[a learned potential, on slabs that it relaxed and DFT didn't] Pr2Ni2I (praseodymium nickel iodide) (P63/mmc): ⟨γ⟩_Wulff (MLIP-relaxed slabs, not DFT-relaxed) = 0.84 J/m2, Wulff area fraction of the main facet family from slabs relaxed with a machine-learning potential but not with DFT = 45 %, Wulff shape flatness (MLIP-relaxed slabs, no DFT relaxation) = 1.94, Wulff shape elongation (MLIP-relaxed slabs, no DFT relaxation) = 1, Wulff shape sphericity (MLIP-relaxed slabs, no DFT relaxation) = 0.87
[r2SCAN, from the Fermi surface] Nb-V-Ga compound Nb2V3Ga (P63/mmc): mean free-carrier plasma frequency ωpl = 3.52 eV
[r2SCAN] Ru-Al compound RuAl6 (R-3) (remark: without LO-TO splitting): highest Γ-point phonon frequency = 403 cm-1
[PET-OMat-S (machine-learned potential)] W2PtNi (Pmmm), +0.5% biaxial strain in the (001) plane: strain energy = 1.260 meV atom⁻¹, mean biaxial stress (tension positive) = 2.710 GPa
[LDA] AlGaP2 (P-4m2) (remark: doubtful: it includes the strain energy of another functional's geometry): AlP–GaP mixing energy (F-43m endmembers as reference) = 4.366 meV atom⁻¹
[r2SCAN+U] NaCo2AuO4 (sodium cobalt gold oxide) (P-3m1): volume = 10 Å³ per atom
[PET-MAD-S 1.6+D3(BJ) (machine-learned potential)] ScSbTe3, 2D form, bilayer, 180° twist, Te on top of Te: interlayer binding energy of the bilayer = 0.237 J/m2
[r2SCAN] Ti-Mo compound TiMo2 (P-3m1): magnetization M = 0.0 μ_B/atom
[PET-OMat-S+D3(BJ) (machine-learned potential)] Cd2PI (R3m), -1.5% biaxial strain parallel to (0001), zero out-of-plane strain: lowest optical-branch frequency at the BZ center (negative for an imaginary mode) = 20.97 cm-1
[PBEsol] ordered Na3OBr0.5Cl0.5 (Fm-3m), V(Na)⁰, 40 atoms per supercell: total magnetization of the cell = 0.999 μ_B, maximum spin magnetic moment on a single atom = 0.255 μ_B
[G0W0@r2SCAN] LiMgH3 (lithium magnesium hydride) (Pna21): lowest direct Eg^QP (G0W0 from r2SCAN) = 6.42 eV, Eg,dir − Eg (G0W0 on r2SCAN) = 0.16 eV
[PBE] Ta-V compound TaV3 (Fm-3m): D(E) averaged from about 0.4 eV below to about 0.4 eV above EF = 1.610 states/eV per atom, ΔE_mix vs. Im-3m V and Im-3m Ta = 44.93 meV atom⁻¹
[HSE06] K2MgSc2S5 (potassium magnesium scandium sulfide) (R3m): calculated minimum direct band gap = 3.14 eV
[r2SCAN] A15 V3Pt (remark: doubtful): total EPC strength λ = 1.827, 300 K electron mean free path = 0.974 nm
[PBEsol] wurtzite ZnSe, biaxially strained by -0.75% in the (0001) plane (remark: doubtful): average high-frequency dielectric constant = 7.229, mean long-wavelength refractive index = 2.689; vs measured: unstrained ZnSe (F-43m): electronic permittivity = 5.9, refractive index = 2.4 (at 2500 nm)
[PET-OMAD-S (machine-learned potential)] MgIn2GeN4 (I-4): lowest optical-branch frequency at the BZ center (negative for an imaginary mode) = 129.8 cm-1